Simulation summary

r2SCAN+U run on Sr3CoRuO6 (C2/c) finished: shear modulus = 58.3 GPa, Young's modulus E = 149 GPa, negative ratio of transverse to axial strain = 0.28, theoretical density = 5.78 g/cc, bulk modulus = 113 GPa, universal anisotropy factor AU = 0.25
r²SCAN run on 1T-lithium titanium disulfide finished: C11 = 139 GPa, C12 = 20.4 GPa, C13 = 26.4 GPa, C33 = 120 GPa, C44 = 37.5 GPa, C14 = 4.3 GPa
r²SCAN run on Mg2Ag4Sn (Immm) finished: density of electronic states at εF = 0.31 per eV per atom
HSE run on B8 magnesium telluride, uniaxial strain ε = +1% along [11-20] finished: theoretical min. direct gap = 2.671 eV, hole effective mass (harmonic mean over directions) = 0.306 mₑ, strain-induced change in total energy = 0.530 meV/atom, σ (uniaxial, tension positive) = 0.615 GPa; vs observed: unstrained MgTe (F-43m): band gap 3.5 eV (quoted in the Experimental column of Table 1)
vdW-DF run on In3AlNAs3 (P3m1), +1.2% biaxial strain in the (0001) plane finished: strain-induced change in total energy = 2.567 meV/atom, mean biaxial stress (tension positive) = 1.278 GPa
r²SCAN run on Y4AsPSe2 (P2/m) finished: heat of formation = -2.02 eV atom⁻¹
r2SCAN+U run on Al2V3SiO8 (Amm2) finished: mean atomic volume = 9.8 Å^3/atom
r2SCAN+rVV10 with HSE06 band edges run on cinnabar (mercury(II) sulfide) (P3_221), P_S, defect formation energy minimized over growth conditions finished: formation energy in the +3 charge state with the Fermi level at the valence band maximum = -0.43 eV, formation energy in the +2 charge state with the Fermi level at the valence band maximum = -0.09 eV, formation energy in the +1 charge state with the Fermi level at the valence band maximum = 0.38 eV, formation energy in the 0 charge state with the Fermi level at the valence band maximum = 1.13 eV, formation energy in the -1 charge state with the Fermi level at the valence band maximum = 1.98 eV
r2SCAN+rVV10 with HSE06 band edges run on K2Se(111) [Fm-3m]/BeO(0001)A [P6_3mc] interface finished: valence-band offset (K2Se minus BeO) = 2.53 eV, conduction-band offset (K2Se minus BeO) = -4.10 eV
r²SCAN run on CoPdSi (P4/nmm) finished: magnetic moment on the cobalt atom = 0.34 Bohr magnetons
r2SCAN+rVV10 run on MgHg2CdTe4 (I-42m) finished: bulk elastic modulus = 42 GPa
r2SCAN+rVV10 run on Sc4Sb3Te (Cmmm) finished: shear modulus = 44 GPa, Young's modulus E = 110 GPa